First-principles data

At the DFT-r2SCAN level, baryte (BaSO4) shows an energy of formation of -2.45 eV/atom. As measured, it has a formation enthalpy of -1464.4 kJ/mol, or -2.5296 eV/atom (298 K).

At the DFT-r2SCAN level, La2CoAlO6 in R-3 shows an energy of formation of -3.09 eV/atom.

At the r2SCAN+rVV10 level, Sn3Sc2La3 in No. 193 shows an energy of formation of -0.78 eV/atom.

According to DFT-r2SCAN, CrMnRhZn in F-43m has an energy of formation of -0.30 eV/atom.

According to DFT-PBEsol, PbLa2CaO6 in No. 148 has an energy of formation of -2.66 eV/atom.

At the DFT-r2SCAN level, Y3HfO in Pm-3m shows an energy of formation of -1.13 eV/atom.

According to DFT-r2SCAN, InIrCa4 in No. 2 has an energy of formation of -0.44 eV/atom.

According to r2SCAN+rVV10, Na7O2I3 in Cmmm has an energy of formation of -1.43 eV/atom.

At the rVV10 level, InSe3 in No. 1 shows an energy of formation of -0.24 eV/atom.

According to OFR2, GaIn8Si in No. 1 (remark: doubtful: it includes the strain energy of another functional's geometry) has an energy of formation of 0.11 eV/atom.

At the DFT-r2SCAN level, cubic ZrBaO3 in No. 221 shows an energy of formation of -3.65 eV/atom. When it is measured, the formation enthalpy is -1780 kJ/mol (298 K, Barin's thermochemical tables).

At the r2SCAN+U level, Mg6ZnVO8 in P4/mmm shows an energy of formation of -2.74 eV/atom.

At the vdW-DF2 level, BaH2 in Pnma shows an energy of formation of -0.67 eV/atom. Measurements on it find a formation enthalpy of -41 kcal/mol (orthorhombic).

According to DFT-r2SCAN, MoC in No. 38 has an energy of formation of -0.14 eV/atom. Measurements on MoC (phase not stated) find a formation enthalpy of -2 kcal/mol (298 K).

At the DFT-r2SCAN level, Ni5MnGe3 in No. 193 shows an energy of formation of -0.24 eV/atom.

According to DFT-r2SCAN, MnRh14Zn in Amm2 has an energy of formation of -0.07 eV/atom.

At the DFT-r2SCAN level, Sr12RhPd6 in R-3 shows an energy of formation of -0.38 eV/atom.

According to DFT-PBEsol, SnNb3Te6 in No. 182 has an energy of formation of -0.42 eV/atom.

At the DFT-r2SCAN level, HfSc2Ag2S6 in No. 162 shows an energy of formation of -1.53 eV/atom.

At the DFT-r2SCAN level, ZnCu2SiTe2Se2 in No. 5 shows an energy of formation of -0.34 eV/atom.

According to r2SCAN+rVV10, BiSrSe3 in No. 12 has an energy of formation of -1.05 eV/atom.

At the rev-vdW-DF2 level, SnSrN2 in No. 122 shows an energy of formation of -0.42 eV/atom.

According to r2SCAN+rVV10, C12H12NaO12Y in No. 20 has an energy of formation of -0.99 eV/atom.

At the optB86b-vdW level, Pt7ScCa2P3 in No. 119 (remark: doubtful: it includes the strain energy of another functional's geometry) shows an energy of formation of -1.06 eV/atom.

At the DFT-r2SCAN level, Cu6LaP2 in No. 123 shows an energy of formation of -0.44 eV/atom.

According to rSCAN, Cu2SiSe3 in Cc (remark: doubtful: it includes the strain energy of another functional's geometry) has an energy of formation of -0.35 eV/atom.

At the DFT-r2SCAN level, Al6Si5 in No. 167 shows an energy of formation of 0.14 eV/atom.

At the DFT-r2SCAN level, BaCa3Zn4 in P4/mmm shows an energy of formation of -0.18 eV/atom.

According to DFT-r2SCAN, Al4RhGe in No. 141 has an energy of formation of -0.47 eV/atom.

According to r2SCAN+rVV10, Sb2SeCl in No. 166 has an energy of formation of -0.43 eV/atom.

According to DFT-r2SCAN, Cd3O2S in No. 9 has an energy of formation of -1.02 eV/atom.

At the DFT-r2SCAN level, KCsCN2 in No. 8 shows an energy of formation of -0.54 eV/atom.